First-principles data

| crystal | space group | case | method | remark | result | expt. |
|---|---|---|---|---|---|---|
| NbNi | P4/mmm, tetragonal | - | AM05 | - | ΔE_f -0.14 eV per atom | Nb6.5Ni6.5 (alloy, R-3m): formation enthalpy -293.8 kJ/mol (calorimetry) |
| WMoNi2 | Pm, monoclinic | - | DFT-PBEsol | - | softest optical mode frequency at q = 0 (negative if unstable) 109.2 cm-1; electron-phonon coupling strength λ 0.526; mean free path l_e of conduction electrons at 300 K 4.249 nm | - |
| Ca5Mg4V6O24 | I4122 | temperature: 300 | r²SCAN+U | - | phonon thermal conductivity κ_ph in the direction where it is highest, from the Boltzmann equation with r2SCAN+U at 300 K 3.30 W/(m K); average κ_L at 300 K without isotope scattering (r2SCAN+U, phonon BTE) 3.13 W/(m K); four-phonon contribution to the total scattering rate of heat-carrying phonons at 300 K (BTE, r2SCAN+U) 4.1 %; MFP above which phonons contribute half of κ_L at 300 K from the Boltzmann transport equation with r²SCAN+U 30.6 nm; a-axis lattice thermal conductivity κ_lat at 300 K (r2SCAN+U, phonon BTE) 3.30 W/(m K); lattice contribution to the thermal conductivity along b at 300 K (Peierls–Boltzmann equation, r2SCAN with a Hubbard U correction) 3.30 W/(m K) | - |
| wurtzite AlAs | P63mc | Si on Al's site, in the growth that favours it most | r²SCAN with HSE06 band edges | - | formation energy (E_F = E_g/2) 0.59 eV | - |
| MgCdSe2 | P-4m2, tetragonal | substitutional P on the Se site (P_Se), 1-in-16 replacement | DFT-PBEsol | - | theoretical largest energy gap near the Fermi level 1.243 eV; theoretical gap between the highest occupied and lowest unoccupied levels 0.000 eV | - |
| tetragonal NbP(101)/hexagonal InN(10-10) interface | - | - | r²SCAN+rVV10 | - | shortest interfacial contact distance 1.76 Å; dipole potential step across the interface 0.20 eV | - |
| Fe5O8 | C2/m, monoclinic | - | r²SCAN+U | - | elastic stiffness constant C11 207 GPa; elastic stiffness constant C12 91.6 GPa; elastic stiffness constant C13 78.7 GPa; elastic stiffness constant C22 321 GPa; elastic stiffness constant C23 117 GPa; elastic stiffness constant C33 247 GPa | - |
| Nb3VS6 | P6322, hexagonal | - | DFT-HSE06 | - | CBM effective mass 2.50 m_e | - |
| ScInO3 | Pmn21, orthorhombic | - | DFT-r2SCAN | doubtful | m_h* (harmonic average over directions) 1.911 m_e | - |
| NpCr2Ge2 | Immm, orthorhombic | - | DFT-r2SCAN | - | modulus of the Np atomic spin moment with SO coupling 3.52 Bohr magnetons; modulus of the Cr atomic spin moment with SO coupling 3.11 Bohr magnetons | - |
| MoBr6 | P-31m | at 4.5 GPa | r²SCAN+D3(BJ) | - | softest optical mode frequency at q = 0 (negative if unstable) 69.25 cm-1 | - |
| bilayer ZrTiS4 | - | - | r²SCAN+rVV10 | this method failed a lab check: work of separation | ideal work of separation 0.296 J/m2 | - |